HSE06 run on Cu2In2Te3S in No. 5 finished: average volume per atom = 28 Å3/atom
r²SCANh run on Rb3Nb2AsSe11 in No. 9 finished: average volume per atom = 30 Å3/atom [measured: volume 29.12 Å³/atom (diffraction)]
HSE06 run on Lu3Ni2Au in No. 123 finished: average volume per atom = 19 Å3/atom
r2SCAN run on Ba3MgSi2O8 in No. 164 finished: average volume per atom = 14 Å3/atom
PBEsol run on TiNbAl6 in No. 65 finished: average volume per atom = 16 Å3/atom
PBEsol run on MgSc2Pd3 in No. 123 finished: average volume per atom = 17 Å3/atom
r2SCAN run on MgGaCrS4 in No. 74 finished: average volume per atom = 19 Å3/atom
r2SCAN run on Ti6Al2C in P-3m1 finished: average volume per atom = 15 Å3/atom